Simulation summary

According to r2SCAN, VRh4Zn3 [Pmmm] has a resistivity × MFP, worst axis of 26.1 ×10⁻¹⁶ Ω m² and a spin polarization of the current of -6 %. At the r2SCAN+D4 level, a neutral P vacancy (next to 3 Al and 1 Ga) in GaAl7P8 [P-42m] (64-atom cell) shows a total spin magnetic moment of the cell of 1 μ_B and a largest local spin magnetic moment μ_spin of 0.193 μ_B. According to r2SCAN, YbIrF6 [Fm-3m] has a net magnetization of 0.1 μ_B/atom. According to HSE06, KBa4Bi3O [I4/mcm] has a calculated smallest direct gap of 1.43 eV, a calculated band gap with SOC of 1.09 eV and a calculated spin-orbit-corrected direct band-gap energy of 1.19 eV. According to TPSS, PdZn7 [Fm-3m] has an average volume per atom of 14 Å^3/atom. At the r2SCAN+rVV10 level, Sm(SeO4)(OH) [P-1] shows a bulk modulus B of 67 GPa. According to r2SCAN, K [Im-3m] has an intrinsic resistivity at 300 K of 4 μΩ cm. When it is measured, the resistivity is 6.15 μΩ cm (DC). According to r2SCAN, SrRh2Sb2 [P4/nmm] has a crystal density of 8.06 g/cm³. At the r2SCAN level, LaIr2Sn2 [P4/nmm] shows a G of 38.6 GPa, an E of 106 GPa, a Poisson ratio of 0.37, a crystal density of 11.5 g/cm³, a bulk modulus of elasticity of 137 GPa and a universal anisotropy factor AU of 0.03. According to r2SCAN, zinc-blende GaSb(100) surface [F-43m] has a surface energy of 0.8 J/m2. At the r2SCAN level, LaCuO3 [Ama2] shows an E_above_hull of 23 meV/atom, a cohesive energy of the solid of 5.51 eV atom⁻¹ and a crystal density of 5.98 g/cm³. At the r2SCAN level, Lu2Ir3Si5 [Ibam] shows a principal component of the electric field gradient at the lutetium site of 11.6 ×10²¹ V/m², an EFG asymmetry (Lu) of 0.53, a size of the Lu NMR quadrupolar coupling CQ of 979 MHz and a highest NQR transition frequency for Lu of 204 MHz. At the r2SCAN level, Ti2FeRhSb2(01-12) surface [R3m] (outermost layer 2 Ti, subsurface FeRh) shows a vacuum work function of 3.5 eV. According to r2SCAN, amorphous Ti-N-Zn (26 at.% N and 12 at.% Zn, balance Ti) (remark: a learned potential made the glass) has a mass per unit volume of 5.070 g/cm³, a CN_avg of 10.777, a mean bond length ⟨d⟩ of 2.667 Å and a ΔE_form of -0.900 eV atom⁻¹. At the r2SCAN level, BaGaSn3 [I4mm] shows an optical reflectivity R at 450 nm of 66 %, an optical reflectivity R at 550 nm of 61 %, an optical reflectivity R at 633 nm of 60 % and an optical reflectivity R at 650 nm of 60 %. At the r2SCAN level, fergusonite YTaO4(010) surface [C2/c] (outermost layer 2 O, subsurface Y, from the bulk band edges) shows a conduction band minimum below the vacuum level of 3.2 eV. According to PBEsol, PtN2 [Pa-3] (+1.6% biaxial strain in the (001) plane) (remark: without LO-TO splitting) has a highest phonon wavenumber at q = 0 (without LO–TO splitting) of 890 cm⁻¹. Experiment gives unstrained PtN2 (Pa-3) a highest zone-centre phonon of 892 cm⁻¹ (Raman). At the rVV10 level, C14H16Cl2N2O6 [P-1] (at 8 GPa) shows an average volume per atom of 7 Å^3/atom. When C14H16Cl2N2O6 (P-1) at ambient pressure is measured, the volume is 9.91 Å³/atom (180 K, diffraction). According to r2SCAN, Zr6Pd5Pt [P-1] has a mean atoms-in-molecules (AIM) charge on Zr of 1.49 e, a mean atoms-in-molecules (AIM) charge on Pd of -1.42 e and a mean atoms-in-molecules (AIM) charge on Pt of -1.86 e. At the r2SCAN level, VPd2Pt3 [P2_1/m] shows a density of states at the Fermi energy of 0.88 per eV per atom. According to HSE06+SOC, holes in YPtGe2 [Immm] has a peak relaxation-time-normalized power factor at 300 K of 0.60 ×10¹⁰ W/(m K² s), a peak relaxation-time-normalized power factor at 600 K of 2.4 ×10¹⁰ W/(m K² s) and a peak relaxation-time-normalized power factor at 900 K of 4.5 ×10¹⁰ W/(m K² s). According to r2SCAN+SOC, Tl2PbP2O7 [R32] has a valence-band spin splitting of 0.00 meV and a spin splitting ΔCB of 37 meV. At the PBEsol level, HfTaIr4Zn2 [P4/mmm] shows a wavenumber of the lowest-lying optical phonon at the Brillouin zone centre (negative if imaginary) of 92.65 cm⁻¹, a phonon-induced electrical resistivity parallel to the basal plane at 300 K of 19.46 μΩ cm, a phonon-limited resistivity along the c axis at 300 K of 3.732 μΩ cm, an electron-phonon coupling strength λ of 0.217 and an electronic mean free path at T = 300 K of 16.30 nm. According to r2SCAN, amorphous W-N-Si (39 at.% N and 5 at.% Si, balance W) (remark: a learned potential made the glass) has a Kubo-Greenwood resistivity at 300 K of 295 μΩ cm. According to r2SCAN, with independent particles, NdPd2O4 [I4_1/a] has a thin-film extinction coefficient (k) at λ = 193 nm of 1.05, a film refractive index at 193 nm of 1.98 and a thickness for OD 3 at 193 nm of 101 nm. At the r2SCAN level, LaNi3Zn2 [P6/mmm] shows a G of 57.1 GPa, an E of 148 GPa, a Poisson ratio of 0.30, a crystal density of 8.10 g/cm³, a bulk modulus of elasticity of 121 GPa and a universal anisotropy factor AU of 0.04. At the PBEsol+SOC level, Zr2Ir [I4/mcm] shows a superconducting transition temperature for μ* = 0.10 of 16 K and a superconducting transition temperature for μ* = 0.16 of 13 K. At the r2SCAN level, CaY5N6 [C2/m] shows a resistivity × MFP, worst axis of 21.3 ×10⁻¹⁶ Ω m². At the r2SCAN level, MgSiAsP [Cc] shows a high-frequency edge of the phonon DOS of 498 cm⁻¹, a highest zone-center longitudinal optical phonon frequency of 498 cm⁻¹, a phonon band center of 262 cm⁻¹, an equivalent Debye temperature for the first phonon frequency moment of 502 K, a largest phonon band gap of 32 cm⁻¹ and a vibrational energy at 0 K of 48.7 meV/atom. According to r2SCAN, CaLa3Ni8 [R3m] has an ε2^inter(0.5 eV) of 52, an ε2^inter(0.75 eV) of 56, an ε2^inter(1 eV) of 61, an ε2^inter(1.25 eV) of 45, an ε2^inter(1.5 eV) of 29 and an ε2^inter(2 eV) of 20. According to HSE06, F on O's site next to N on O's site in ZrSiO4 [I41/amd] (remark: the host may rearrange around F_O–N_O(-2)) has a (0/−2) transition level above the valence band of 5.81 eV and a (0/−2) transition level below the conduction band of 0.64 eV. At the r2SCAN level, AgCu(BF4)2 [P-3m1] (remark: has imaginary modes) shows a clamped-ion dielectric permittivity ε(∞) of 2.07, an index of refraction (n) of 1.44, a Δn of 0.002, an optical reflectivity at photon energies below Eg of 0.032, an αe of 9.93 Å³ per formula unit and a maximum polar LO phonon wavenumber of 1156 cm⁻¹.